{"compound": "intermetallic Sr₃CuAg", "space_group": "C2/m, no. 12", "method": "r2SCAN", "volume [Å³/atom]": 36.2}
{"compound": "Ag1.125Cu1.875PS4", "space_group": "Pmn21", "system": "random alloy", "method": "r2SCAN", "volume [Å³/atom]": 18.7}
{"compound": "K₂Mg₂SeS₂", "space_group": "C2/m, no. 12", "method": "r2SCAN+rVV10", "volume [Å³/atom]": 26.8}
{"compound": "sodium aluminum oxide (NaAl₁₁O₁₇)", "space_group": "R3m, no. 160", "method": "r2SCAN", "volume [Å³/atom]": 10.6, "experiment": "NaAl11O17 (P63/mmc): volume 10.53 Å³/atom (diffraction)"}
{"compound": "rhodium gallium phosphide (RhGa₃P₂)", "space_group": "I4̄m2, no. 119", "method": "r2SCAN+rVV10", "volume [Å³/atom]": 18.3}
{"compound": "cesium sodium actinium chloride (Cs₂NaAcCl₆)", "space_group": "P2₁/c, no. 14", "method": "r2SCAN+rVV10", "volume [Å³/atom]": 33.6}
{"compound": "B1 ZnSe", "system": "biaxial ε_∥ = +3%, (001) plane", "method": "r2SCAN", "volume [Å³/atom]": 19.4, "experiment": "unstrained ZnSe (F-43m): volume 22.76 Å³/atom (diffraction)"}
{"compound": "inverse spinel Mg₂SnO₄", "space_group": "Imma, no. 74", "method": "r2SCAN", "volume [Å³/atom]": 11.5}
{"compound": "MgAgAs-type HfNiSn", "method": "PET-OMATPES (a learned potential that was trained on r2SCAN), at its own relaxed structure and not DFT's", "volume [Å³/atom]": 18.6, "experiment": "volume 18.76 Å³/atom (diffraction)"}
{"compound": "Tl₂Zr(AsO₄)₂", "space_group": "P3̄, no. 147", "method": "r2SCAN", "volume [Å³/atom]": 18.0}
{"compound": "body-centered cubic Mo", "method": "MS2", "volume [Å³/atom]": 15.5, "experiment": "volume 15.59 Å³/atom (diffraction)"}
{"compound": "YSn5", "space_group": "Cmmm", "method": "r2SCAN", "volume [Å³/atom]": 26.7}
{"compound": "C30H26N4S4", "space_group": "P-1", "method": "r2SCAN+rVV10", "volume [Å³/atom]": 9.8}
{"compound": "lithium copper nickel oxide (Li₂CuNiO₄)", "space_group": "C2/c, no. 15", "method": "r2SCAN+U", "volume [Å³/atom]": 8.8}
{"compound": "Ti₂BC", "space_group": "Amm2, no. 38", "method": "HSE06", "volume [Å³/atom]": 9.7}
{"compound": "SiO₂", "space_group": "P1, no. 1", "method": "r2SCAN", "volume [Å³/atom]": 14.8, "experiment": "SiO2 (P3221): volume 12.55 Å³/atom (diffraction)"}